DFT results

- Na2Li3TlI6 in C2/m: r²SCAN+rVV10 nearest-neighbour Li–I distance 2.94 Å, nearest-neighbour Na–I distance 3.20 Å, nearest-neighbour Tl–I distance 3.35 Å
- HgK in P1̄, #2: r2SCAN meta-GGA Im ε_inter at ħω = 0.5 eV 56, Im ε_inter at ħω = 0.75 eV 29, Im ε_inter at ħω = 1 eV 17, Im ε_inter at ħω = 1.25 eV 12, Im ε_inter at ħω = 1.5 eV 7.4, Im ε_inter at ħω = 2 eV 2.5
- AlSb(111)A [F4̄3m] on Sb₂Te₃(0001) [R3̄m], lattice match 2: r²SCAN+rVV10 work of separation (WoS) 0.492 J m⁻², d_min (film–substrate) 2.81 Å, interface dipole 0.110 eV
- ScPd₃(110) [Pm3̄m] on NbP(001) [I4₁md]: r²SCAN+rVV10 d_min (film–substrate) 2.43 Å
- Cu₂Pd₂Ce₂LaSi₄ in Immm, #71: r2SCAN meta-GGA n(La 5d) per atom summed over filled states 2.1, La 5d-band center vs. E_F (occupied states) -2.46 eV, n(La 4f) per atom summed over filled states 0.2, La 4f-band center vs. E_F (occupied states) -1.76 eV, n(Ce 5d) per atom summed over filled states 2.2, Ce 5d-band center vs. E_F (occupied states) -2.54 eV
- gamma-nitrogen: HSE06+D3 crystal density 1.106 g cm⁻³, mean nearest-neighbour distance 1.102 Å, unit cell dimension c 5.304 Å, min. NN distance for N 1.102 Å [lab value: N2 (face-centred cubic, Pa-3): density = 1.026 g/cm³ (single crystal)]
- Cs2TiH4F10 in P21/c: r2SCAN meta-GGA n(Cs 5p) per atom summed over filled states 6.0, barycentre of the filled part of the Cs 5p band referenced to the valence band edge E_v -3.29 eV, n(Ti 3d) per atom summed over filled states 1.7, barycentre of the filled part of the Ti 3d band referenced to the valence band edge E_v -2.26 eV, n(H 1s) per atom summed over filled states 0.3, barycentre of the filled part of the H 1s band referenced to the valence band edge E_v -4.80 eV
- In2SiO5 in Pnnm, at 600 K: r2SCAN meta-GGA third-order anharmonic force in classically sampled thermal configurations as a percent of the harmonic force 21, four-phonon percentage of the total scattering rate of heat-carrying phonons 14, Wigner coherence term as a percentage of total κ_L 14
- Zn₂Mg₃Ba₄ in C2/m, #12: r2SCAN meta-GGA worst-axis resistivity scaling figure of merit ρ_0 × λ 84.5 ×10⁻¹⁶ Ω m², spin polarisation of the current -4 %
- wallisite CuPbTlAs₂S₅: r²SCANh static k value 21.4
- Cu(001)/ZrO₂(1̄11) (baddeleyite structure) stack: r²SCAN+rVV10 interface spacing 1.66 Å
- NaBaBi in P-62m: r²SCAN+rVV10 and r²SCAN electron Fröhlich coupling constant 0.479, polaron binding energy E_pol (electron) 6.9 meV, electron-polaron mass m_pol 0.12 m₀, hole polaron coupling constant (Froehlich alpha) 0.794, binding energy E_pol of a hole polaron 12 meV, polaronic hole mass 0.28 m₀
- Bi₂YTl₃S₆ in C2/m, #12: r²SCAN+rVV10 formation energy relative to the convex hull 0.0 meV atom⁻¹, cohesive energy E_c 3.83 eV per atom, crystal density 6.86 g cm⁻³, DFT+SOC formation energy -0.819 eV per atom
- tetradymite-type Bi₂Se₂Te, Ru atom occupying a Bi lattice site (Ru_Bi), 1 out of 14: BEEF-vdW (remark: doubtful: the moment doesn't fit the electron count, so bands are partly filled on this k-mesh) calculated widest band gap in the vicinity of the Fermi level 0.485 eV, calculated gap between the highest occupied and lowest unoccupied levels 0.000 eV [lab value: undoped Bi2Se2Te (alloy, R-3m): band gap = 0.25 eV (ARPES at 10-80 K)]
- C40 niobium disilicide, temperature: 300 K: r2SCAN meta-GGA median mean free path Λ of thermal energy carriers 70 nm, median phonon group velocity (heat-carrying modes) 4.5 km/s, median relaxation time of heat-carrying phonons 15 ps
- Al₂Ni₆Dy₃ in Im3̄m, #229, neutral Ni vacancy (V_Ni), at the Ni-rich extreme: r2SCAN meta-GGA energy of formation with atoms fixed at their unrelaxed positions 1.94 eV, change in the non-4f part of the net moment 0.0 Bohr magnetons
- ZrSeTe, two-dimensional crystal: DFT-LDA vacuum work function 5.15 eV
- AuSn(101̄0) [P6₃/mmc]/MgAl₂O₄(100) [Fd3̄m] interface: r²SCAN+rVV10 with HSE06 band edges (remark: this method failed a lab check: a barrier's change between two metals on one substrate) n-type Schottky barrier 2.85 eV, p-type Schottky barrier 4.42 eV
- RePO₅ in C2/c, #15: r²SCAN shifted to the HSE06 gap long-wavelength refractive index 2.98, clamped-ion dielectric permittivity ε(∞) 8.88, refractive index at 589 nm 3.43, Δn (long-wavelength limit) 0.873, double refraction for 589 nm light 2.022, direct absorption onset at α = 1 μm⁻¹ 1.14 eV
- PdCo₇ in P6̄m2, #187: r2SCAN meta-GGA palladium site moment 0.32 Bohr magnetons
- Cd₂BeSSe₂ in P3m1, #156: r2SCAN meta-GGA wavenumber of the lowest-lying optical phonon at the Brillouin zone centre (negative if imaginary) -238.2 cm⁻¹
- Ga₂Sr₃Ge₂ in Immm, #71: r2SCAN meta-GGA (remark: metallic, and in good metals electrons carry most of the heat) K/μ 1.31, compressional wave velocity 4.39 km/s, transverse sound velocity 2.70 km/s, mean acoustic wave velocity 2.98 km/s, Debye temperature (Θ_D) 295 K, minimum lattice contribution to the thermal conductivity 0.60 W/mK
- Ca5P8 in C2/m, (10-1) surface, ending in P over P and Ca5P4: r2SCAN meta-GGA energy of the lowest unoccupied surface state below the CBM 0.34 eV, direction-averaged surface stress (tensile positive) 0.6 N/m
- WSb₂O₆ in P2₁, #4: r2SCAN meta-GGA calculated bandgap energy 2.05 eV [lab value: WSb2O6 (P-1): band gap = 2.38 eV (nanostructure, UV-vis absorption edge of a suspension)]
- HfLa₂CaO₆ in P2₁/c, #14: r2SCAN meta-GGA nearest-neighbour Hf–O distance 2.07 Å, nearest-neighbour Ca–O distance 2.30 Å, nearest-neighbour La–O distance 2.37 Å
- sodium orthothioborate in C2/c, #15: HSE06 hybrid DFT clamped-ion dielectric permittivity ε(∞) 3.42, optical refractive index 1.85, Δn 0.162, sub-bandgap reflectance 0.089, clamped-ion polarisability 15.3 Å³ per formula unit
- cadmium cyanamide in R3̄m, #166: r2SCAN meta-GGA K/μ 4.18, compressional wave velocity 5.21 km/s, transverse sound velocity 2.22 km/s, mean acoustic wave velocity 2.51 km/s, Debye temperature (Θ_D) 316 K, minimum lattice contribution to the thermal conductivity 0.96 W/mK
- vanadium diboride in R3̄m, #166, +1.6% axial strain along [0001] at fixed cross-section: SevenNet-0 (machine-learned potential) strain-induced change in total energy 2.970 meV atom⁻¹, uniaxial stress (tension positive) 6.843 GPa
- ErAgTe2 in P-421m, at 300 K: r²SCAN+rVV10 cutoff frequency for 50% of the phonon heat transport in 100 nm grains 32 cm⁻¹, cutoff frequency for 90% of the phonon heat transport in 100 nm grains 89 cm⁻¹
- Ca3Fe2B4C4As2 in C2: r2SCAN meta-GGA magnetic moment per atom 0.00 μB per atom
- cubic calcium titanate in Pm3̄m, #221: r2SCAN meta-GGA formation energy from the elements -3.38 eV per atom [lab value: CaTiO3 (Pnma): formation enthalpy = -1660.6 kJ/mol (298 K)]
- alpha-quartz SiO2 in P3221, N on O's site next to Sn on Si's site: PBE0 complex binding energy for N_O (q = 0) + Sn_Si (q = 0) ⇌ (N_O-Sn_Si) (q = 0) (positive means attraction) 0.31 eV